First-principles data

formula	space group	system	theory	remark	result	experiment
TaS2(0001) (P6_3/mmc) on TiSi2(111) (Fddd)	-	-	r2SCAN+rVV10	-	work of separation per unit area 0.785 J/m^2; shortest interfacial contact distance 2.26 Å; work function difference (TaS2 minus TiSi2) 1.55 eV	-
Nd3InS6 (neodymium indium sulfide)	Pnnm	-	r2SCAN	-	electron DOS mass mde 0.64 mₑ; conduction band effective density of states Nc at 300 K 1.3e+19 per cm³; splitting between the lowest and second-lowest conduction bands 0.00 eV; hole effective mass 1.6 mₑ; density of states effective mass of holes 4.2 mₑ; Nv at 300 K 2.2e+20 per cm³	-
IrFeZn6 intermetallic	Pmm2	-	MACE-MPA-0 (machine-learned potential)	not the ground state	modulus of rigidity (Hill average) 37.12 GPa; Young's modulus E in the Hill approximation 100.4 GPa; Poisson's ratio νH in the Hill approximation 0.353; aggregate compressional wave velocity VP 4.121 km/s; transverse wave speed cT in a polycrystalline solid 1.964 km/s; Debye temperature from elastic wave velocities 274.1 K	-
CrMnIrGa intermetallic	F-43m	-	r2SCAN	-	density of states at the Fermi energy 0.40 per eV per atom	-
NdRh3C	Pm-3m	-	HSE06	-	intrinsic Seebeck coefficient at 300 K with DOS scattering 4 μV/K; intrinsic Seebeck coefficient at 600 K with DOS scattering 9 μV/K; intrinsic Seebeck coefficient at 900 K with DOS scattering 12 μV/K	-
Ni7PtAs2 (nickel platinum arsenide)	I4/mmm	-	r2SCAN	metallic, and in good metals electrons carry most of the heat	Pugh's ductility index (B/G) 3.42; compressional wave velocity 5.10 km/s; sound velocity vT (shear mode) 2.34 km/s; Debye sound velocity vD 2.64 km/s; Debye temperature 337 K; lower limit of lattice thermal conductivity 1.0 W m-1 K-1	-
RhPdZnGa	Cmm2	-	LDA	-	computed VBM–CBM gap 0.00 eV	-
arsenopyrite-type FeAsSe	-	-	r2SCAN	-	phonon free energy Fph(50 K) 42 meV atom⁻¹; phonon free energy Fph(100 K) 40 meV atom⁻¹; phonon free energy Fph(200 K) 29 meV atom⁻¹; phonon free energy Fph(298 K) 7 meV atom⁻¹; phonon free energy Fph(600 K) -101 meV atom⁻¹; phonon free energy Fph(1000 K) -303 meV atom⁻¹	-
SrAuSb (strontium gold antimonide)	P-6m2	-0.8% uniaxial strain along [11-20]	BEEF-vdW	-	V/N 29.6 Å^3/atom	unstrained SrAuSb (P63/mmc): volume = 27.40 Å³/atom (diffraction)
ZnGaAlO4 (zinc gallium aluminum oxide)	Imma	gallium-site vacancy (V(Ga))	r2SCAN with HSE06 band edges	-	no. of unpaired electrons for defect charge -2 1; no. of unpaired electrons for defect charge -3 0.00	-
NiAl2	P21/m	-	PBEsol	-	V/N 13.3 Å^3/atom	-
Te2SO4F6	P2_12_12_1	-	r2SCAN	-	Te 5s orbital occupancy per atom 1.6; Te 5s-band center vs. VBM (occupied states) -8.11 eV; Te 5p orbital occupancy per atom 1.5; Te 5p-band center vs. VBM (occupied states) -5.11 eV; S 3p orbital occupancy per atom 1.2; S 3p-band center vs. VBM (occupied states) -6.02 eV	-
CaYMo2O8 (calcium yttrium molybdenum oxide)	I-4	-	r2SCAN+U	-	centroid of the Ca-projected phonon DOS 213 cm^-1; centroid of the Y-projected phonon DOS 176 cm^-1; centroid of the Mo-projected phonon DOS 261 cm^-1; centroid of the O-projected phonon DOS 435 cm^-1	-
BiGa3(BO3)4	R32	at 300 K	r2SCAN	-	lattice contribution to the thermal conductivity along a within one grain of size 100 nm 4.4 W m-1 K-1; b-axis κph within one 100 nm crystallite 4.4 W m-1 K-1; κL along c in a single 100 nm grain 4.6 W m-1 K-1	-
AcON	C2/m	-	r2SCAN	-	electron DOS mass mde 2.8 mₑ; conduction band effective density of states Nc at 300 K 1.2e+20 per cm³; energy separation to the next conduction band of the same spin 0.00 eV; hole effective mass 1.7 mₑ; density of states effective mass of holes 1.9 mₑ; Nv at 300 K 6.5e+19 per cm³	-
Zn(HSeO3)2	P2_1/c	-	r2SCAN	-	V/N 12.0 Å^3/atom	-
Nb2Mo2C3 (niobium molybdenum carbide)	C2/m	-	PBEsol	-	ΔEf -0.42 eV per atom	-
BaBe2ZnB2O6F2	P-3	neutral zinc antisite on the beryllium site (Zn(Be)), 42-atom cell, from the pure elements	r2SCAN	-	E_f 3.61 eV	-
PtZnAgSb (platinum zinc silver antimonide)	F-43m	-	LDA	-	electronic density of states near the Fermi level (within about 0.2 eV) 0.564 states/eV per atom; Fermi velocity averaged over the Fermi surface 5.558 10⁵ m/s	-
NbNi2B4 (niobium nickel boride)	Immm	-	r2SCAN	-	plasma frequency ωp 4.19 eV; root mean square (RMS) electron velocity on the Fermi surface 3.83 ×10⁵ m/s; product of resistivity and mean free path 11.9 ×10⁻¹⁶ Ω m²; minimum plasma frequency 2.77 eV; max. plasma freq. 5.17 eV; resistivity–mean free path product along the best axis 7.65 ×10⁻¹⁶ Ω m²	-
cesium tetrathiomolybdate	Pnma	-	r2SCAN+rVV10	-	zz component of the Mo electric-field-gradient tensor in its principal axis system -0.59 ×10²¹ V/m²; asymmetry parameter of the electric field gradient at Mo 0.79; modulus of the molybdenum nuclear quadrupole coupling e²Qq/h 0.316 MHz; highest pure quadrupole resonance frequency of molybdenum 0.087 MHz	-
Mg2SeI2	P-3m1	-	r2SCAN+D3(BJ)	-	lowest Γ-point phonon frequency excluding acoustic modes (imaginary reported as negative) 49.02 cm^-1; orientation-averaged phonon thermal conductivity at 300 K 2.429 W m-1 K-1; lattice thermal conductivity perpendicular to the c axis at 300 K 3.338 W m-1 K-1; mean phonon thermal conductivity κph at 300 K, excluding phonon-isotope scattering 2.436 W m-1 K-1	-
HfTi2Nb intermetallic	P4/mmm	-	r2SCAN	-	log-log slope of magnetic moment versus volume 1.40; bulk modulus B 115 GPa	-
CaGd3LuSi3O13	P6_3	-	r2SCAN+U ΔSCF, scaled to measurement	-	first 4f-to-5d absorption energy E_abs of Ce(III) 3.82 eV	-
YCoMnO5 (yttrium cobalt manganese oxide)	P-1	-	r2SCAN+U	-	magnetic moment per atom 0.88 μ_B/atom	-
monoclinic gallium(III) sulfide	Cc	fluorine substitutional on sulfur (F(S)), site 4a at 0.2 0.09 0.63, in the growth that favours it most	r2SCAN with HSE06 band edges	-	defect formation energy with EF halfway between the VBM and CBM 0.83 eV	-
Na4MgNi4O10 (sodium magnesium nickel oxide)	P1	-	r2SCAN+U	-	zz component of the Mg electric-field-gradient tensor in its principal axis system 1.14 ×10²¹ V/m²; asymmetry parameter of the electric field gradient at Mg 0.51; modulus of the magnesium nuclear quadrupole coupling e²Qq/h 5.46 MHz; highest pure quadrupole resonance frequency of magnesium 1.57 MHz	-
Al4GeO8	C2/m	magnesium substitutional on aluminum (Mg(Al)), site 4i at 0.24 0 0.64	HSE06	further charges may be stable	(0/−) thermodynamic transition level above the valence band edge 0.92 eV; (0/−) thermodynamic transition level below the conduction band edge 5.03 eV	-
Ba2RuOF6	Cc	-	r2SCAN	-	magnetic moment per atom 0.00 μ_B/atom	-
KAgO (potassium silver oxide)	I4/mmm	cadmium substitutional on silver (Cd(Ag))	r2SCAN with HSE06 band edges	-	(+/0) thermodynamic transition level above the valence band edge 2.00 eV; (+/0) thermodynamic transition level below the conduction band edge 0.94 eV; (0/−) thermodynamic transition level above the valence band edge 2.69 eV; (0/−) thermodynamic transition level below the conduction band edge 0.25 eV	-
WRh intermetallic	Pmma	-	PBEsol	-	density ρ 16.49 g/cc; energy above the convex hull of competing phases 27 meV atom⁻¹; N(EF) 0.69 per eV per atom	-
Cu3AuS2	R-3m	-	r2SCAN with spin–orbit coupling	-	VB spin splitting 0.00 meV; spin-splitting parameter α of the valence band 0.00 eV Å; spin splitting ΔCB 0.00 meV; conduction-band spin-splitting coefficient α 0.00 eV Å	-